Simulation summary

formula  symmetry  system  theory  remark  result  lab value
(H3O)Fe(H5O2)F5·2H2O  Pc, no. 7  -  r2SCAN+U+rVV10  -  hole effective mass at 13° from the c axis 14 m0; m_h at 13° to the (100) plane normal 25 m0  -
K3Sc3NpTe8  R-3m, no. 166  -  r2SCAN+rVV10  -  n-type DOS effective mass 6.2 m0; effective density of states in the conduction band at 300 K 3.9e+20 per cm³; energy separation to the next conduction band of the same spin 0.02 eV; separation between the spin-up and spin-down conduction band minima 0.70 eV; effective hole mass 0.64 m0; valence-band density-of-states effective mass 0.97 m0  -
In4PAsSb2  Amm2, no. 38  -  r2SCAN  -  average volume per atom 31 A^3/atom  -
Ta6RhPt5  Immm, no. 71  -  r2SCAN  -  Ta 5d PDOS per atom integrated over occupied states 4.0; barycentre of the filled part of the Ta 5d band referenced to the Fermi energy -2.74 eV; Rh 4d PDOS per atom integrated over occupied states 8.2; barycentre of the filled part of the Rh 4d band referenced to the Fermi energy -3.19 eV; Pt 5d PDOS per atom integrated over occupied states 8.8; barycentre of the filled part of the Pt 5d band referenced to the Fermi energy -4.41 eV  -
Co3Rh2NiAl6  Immm  -  r2SCAN  doubtful: the average over energy may be far from the value at the Fermi level itself, and can even change the other way  electronic density of states near the Fermi level (within about 0.4 eV) 0.451 states/eV per atom  -
C6H4Cl5NSTe2  P-1  -  r2SCAN+rVV10  -  N-site V_zz -4.36 ×10²¹ V/m²; asymmetry parameter of the electric field gradient at N 0.14; magnitude of the N quadrupole coupling constant 2.15 MHz; highest N NQR frequency 1.69 MHz; S-site V_zz 9.73 ×10²¹ V/m²; asymmetry parameter of the electric field gradient at S 0.33  -
Mg2ScGe  P4/mmm, no. 123  -  PBEsol  -  lowest optical-branch frequency at the BZ center (negative for an imaginary mode) 147.0 cm⁻¹  -
calcium ferrite-type strontium indium oxide  -  uniaxial strain ε = +1.2% along [001]  r2SCAN+rVV10  -  calculated lowest direct band-gap energy E_dir 2.663 eV  unstrained SrIn2O4 (orthorhombic, Pnma): band gap 3.8 eV (powder, UV-vis diffuse reflectance)
KDySiSe4  P2_1, no. 4  -  HSE06  4f levels left out  calculated electronic band gap 3.1 eV  -
SrF2 (110) (Fm-3m) with a Nb (110) (Im-3m) overlayer, coincidence cell 2  -  -  r2SCAN+rVV10  this method failed a lab check: work of separation  work of separation per unit area 0.670 J/m^2  -
Sr2La3Si7  P-62m, no. 189  -  r2SCAN  -  mean Bader atomic volume of strontium 21.0 Å³; mean Bader atomic volume of lanthanum 24.4 Å³; mean Bader atomic volume of silicon 26.3 Å³  -
Y3C4  P4/mnc  -  r2SCAN  -  max. phonon frequency 1675 cm⁻¹; phonon band centre 386 cm⁻¹; Debye temperature from the first moment of the phonon density of states 740 K; widest phononic band gap 472 cm⁻¹; vibrational energy at 0 K 71.7 meV atom⁻¹; specific heat capacity at constant volume c_V (T = 298 K) 0.424 J/(g K)  -
junction between Al0.125In0.875P and InP0.625As0.375 on a (001) InP substrate  -  -  HSE06 with spin–orbit coupling  -  electron barrier from Al0.125In0.875P into InP0.625As0.375 -0.342 eV; hole barrier from Al0.125In0.875P into InP0.625As0.375 -0.275 eV; calculated band gap of Al0.125In0.875P 1.573 eV; calculated band gap of InP0.625As0.375 0.956 eV  -
Ca2YPaSb4  P2/m, no. 10  antimony-121 Mössbauer spectra  r2SCAN+rVV10  -  mean isomer shift δ with respect to InSb 1.12 mm/s  -
PbS (100) (Fm-3m) with a ScAl3 (100) (Pm-3m) overlayer  -  -  r2SCAN+rVV10  -  minimum atom–atom distance between film and substrate 2.51 angstrom  -
KTlBa2I6  R3, no. 146  -  r2SCAN+rVV10  -  average Bader charge of K 0.83 e; average Bader charge of Tl 0.61 e; average Bader charge of Ba 1.52 e; average Bader charge of I -0.75 e  -